| crystal | space group | case | measured | functional | remark | result |
|---|---|---|---|---|---|---|
| Ba2CuAu6Ga | R-3m | - | - | r2SCAN | - | enthalpy of formation -0.53 eV atom⁻¹ |
| film of hexagonal strontium (10-10) on cubic niobium (110) | - | - | - | r²SCAN+rVV10 | - | work per unit area to separate the interface into two free surfaces 1.73 J m⁻²; shortest interatomic distance across the interface 3.03 Å; contact potential difference Φ(film) − Φ(substrate) -2.07 eV |
| monoclinic ordered Sn0.375Ge0.625Se | Cm, no. 8 | Cm order with 25% unlike pairs | - | PET-MAD-S 1.6 (machine-learned potential) | doubtful: it includes the strain energy of another functional's geometry | E_rel (reference: Cm ordering, 75% unlike pairs) 6.004 meV atom⁻¹ |
| CaSn(BO3)2 | R-3 | (10-14) surface | - | r2SCAN | - | r2SCAN-calculated energy of nondissociative adsorption of H2 -0.12 eV |
| orthorhombic ordered CdS0.5Se0.25Te0.25 | Amm2, no. 38 | - | - | r2SCAN | - | enthalpy of formation -0.72 eV atom⁻¹ |
| monoclinic ordered PbSi0.5Ge1.5 | Cm, no. 8 | - | - | HSE06 | - | Debye temperature (elastic) 249.0 K |
| orthorhombic Ba2CaCl6 | Immm, no. 71 | - | - | r²SCAN+rVV10 | - | electron m* (∥ b) 0.83 m0; me*[100] 1.3 m0; effective electron mass in the c direction 2.4 m0 |
| rhombohedral SSc8Si3Te4 | R-3m, no. 166 | - | - | r2SCAN | - | number of electrons in occupied 3d states per Sc atom 1.8; normalized first moment of the occupied Sc 3d projected density of states about EF -2.60 eV; number of electrons in occupied 3p states per Si atom 3.4; normalized first moment of the occupied Si 3p projected density of states about EF -2.06 eV; number of electrons in occupied 5s states per Te atom 1.7; normalized first moment of the occupied Te 5s projected density of states about EF -12.22 eV |
| La4AsP2N | Cmcm | - | - | r²SCAN + spin-orbit coupling | - | VB spin splitting 0.00 meV; linear spin-splitting coefficient for holes 0.00 eV Å; conduction-band spin splitting 0.00 meV; SOC-induced spin-splitting parameter α (conduction band) 0.00 eV Å |
| cubic IrO6Ra2Sc | Fm-3m, no. 225 | - | - | r2SCAN | - | Curie transition temperature 267 K; mean-field ordering temperature 345 K; Weiss temperature 345 K; magnon energy bandwidth 126 meV |
| tetragonal MoNbRhTa | P4mm, no. 99 | - | - | r2SCAN | - | electric field gradient Vzz at Ta 3.02 ×10²¹ V/m²; EFG asymmetry parameter η at the Ta site 0.00; absolute value of eQV_zz/h at the tantalum nucleus 231 MHz; highest pure quadrupole resonance frequency of tantalum 49.5 MHz; electric field gradient Vzz at Nb 1.38 ×10²¹ V/m²; EFG asymmetry parameter η at the Nb site 0.00 |
| double perovskite Ba2INaO6 | - | electrons as charge carriers | - | HSE06 + spin-orbit coupling | - | S (900 K, doping 1e+18 cm⁻³) -547 μV/K; S (900 K, doping 1e+19 cm⁻³) -350 μV/K; S (900 K, doping 1e+20 cm⁻³) -166 μV/K |
| cubic InPtRhY | F-43m, no. 216 | - | - | r2SCAN | - | ħω_p 5.79 eV; root-mean-square Fermi velocity 6.04 ×10⁵ m/s; figure of merit ρ0λ 9.38 ×10⁻¹⁶ Ω m² |
| tetragonal IrMoNb2 | P4/mmm, no. 123 | - | - | r2SCAN | - | absolute value of eQV_zz/h at the molybdenum nucleus 3.09 MHz; highest pure quadrupole resonance frequency of molybdenum 0.928 MHz |
| monoclinic ordered Cs0.5K0.5NaTe | C2/m, no. 12 | Pb_Na defect, 1 in 8 | - | N12 | - | substitution energy 1.89 eV |
| BaMnPF | P4/nmm | - | - | r2SCAN | - | elastic constant C11 115 GPa; elastic constant C12 18.5 GPa; elastic constant C13 40.1 GPa; elastic constant C33 88.1 GPa; elastic constant C44 36.6 GPa; elastic constant C66 33.1 GPa |
| Fe2TaIn | Fm-3m | - | - | r2SCAN | - | enthalpy of formation 0.04 eV atom⁻¹ |
| tetragonal BNi2 | I4/mcm, no. 140 | - | - | r2SCAN | - | twice the first moment of the Eliashberg function α²F(ω) 268 meV²; α²F-weighted log-average phonon energy from r2SCAN, including any correction for SOC 28.3 meV |
| Sc4Pd2ZnIn | R-3m | - | - | r2SCAN | - | K0 97 GPa |
| trigonal Ba3Fe2O9Sc | P-3m1, no. 164 | - | - | HSE06 | - | calculated band gap in one spin channel 2.50 eV |
| K2ZnSnTe4 | I-42m | - | - | r²SCAN+rVV10 | - | density ρ 4.93 g/cm³; energy relative to the most stable decomposition products -8 meV atom⁻¹; cohesion energy 2.90 eV atom⁻¹ |
| orthorhombic Mg3Os2P2 | Cmcm, no. 63 | - | - | r2SCAN | - | mean atomic volume 16.2 Å3/atom |
| rock-salt YS | Fm-3m | - | bulk modulus = 96.9 GPa (single crystal, sound velocity at 30 MHz) | r2SCAN | - | K0 100 GPa |
| cubic Ba3In4Ir4 | I-43m, no. 217 | - | - | r2SCAN | - | imaginary part of the interband dielectric function at 0.5 eV 45; imaginary part of the interband dielectric function at 0.75 eV 37; imaginary part of the interband dielectric function at 1 eV 13; imaginary part of the interband dielectric function at 1.25 eV 17; imaginary part of the interband dielectric function at 1.5 eV 18; imaginary part of the interband dielectric function at 2 eV 14 |
| tetragonal Au6PdZn | I4/mmm, no. 139 | - | - | r2SCAN | - | number of electrons in occupied 4d states per Pd atom 9.5; normalized first moment of the occupied Pd 4d projected density of states about EF -2.55 eV; number of electrons in occupied 5d states per Au atom 9.8; normalized first moment of the occupied Au 5d projected density of states about EF -4.37 eV; number of electrons in occupied 3d states per Zn atom 10; normalized first moment of the occupied Zn 3d projected density of states about EF -7.55 eV |
| Rb2KSbSe4 | I-42m | - | - | r²SCAN+rVV10 | - | number of electrons in occupied 5p states per Sb atom 2.6; number of electrons in occupied 4p states per Se atom 4.8; mean energy of the filled selenium 4p states measured from the valence band edge -1.13 eV |
| tetragonal Ba2Pd3Sn4Zn | P-4m2, no. 115 | - | - | r2SCAN | - | real part of the dielectric constant at a wavelength of 633 nm -7.8; ε″(633 nm) 14 |
| rhombohedral PSi | R-3m, no. 166 | electrons as charge carriers | - | HSE06 + spin-orbit coupling | - | max. power factor/τ (T = 300 K) 30 ×10¹⁰ W/(m K² s); max. power factor/τ (T = 600 K) 93 ×10¹⁰ W/(m K² s); max. power factor/τ (T = 900 K) 160 ×10¹⁰ W/(m K² s) |
| Y3Sc3C2 | C2/m | C2/m order with 61% unlike pairs | - | SevenNet-l3i5 (machine-learned potential) | without LO-TO splitting | maximum zone-center phonon frequency (no LO-TO splitting) 524 cm^-1 |
| orthorhombic In6PdRh5 | Cmmm, no. 65 | - | - | r2SCAN | - | mean Bader basin volume V_Bader of Rh 18.2 Å³; mean Bader basin volume V_Bader of Pd 17.6 Å³; mean Bader basin volume V_Bader of In 15.1 Å³ |
| GaAlN2 | P3m1 | N vacancy, site 1b at 1/3 2/3 0.87 | - | DD-RSH-CAM | - | (3+/2+) level relative to the valence band maximum 0.93 eV; (3+/2+) level's depth below the conduction band minimum 3.94 eV; (2+/1+) level relative to the valence band maximum 0.94 eV; (2+/1+) level's depth below the conduction band minimum 3.94 eV; (1+/0) level relative to the valence band maximum 4.17 eV; (1+/0) level's depth below the conduction band minimum 0.71 eV |
| C17H16N4O2 | P-1 | - | - | r²SCAN+rVV10 | - | mean atomic volume 9.2 Å3/atom |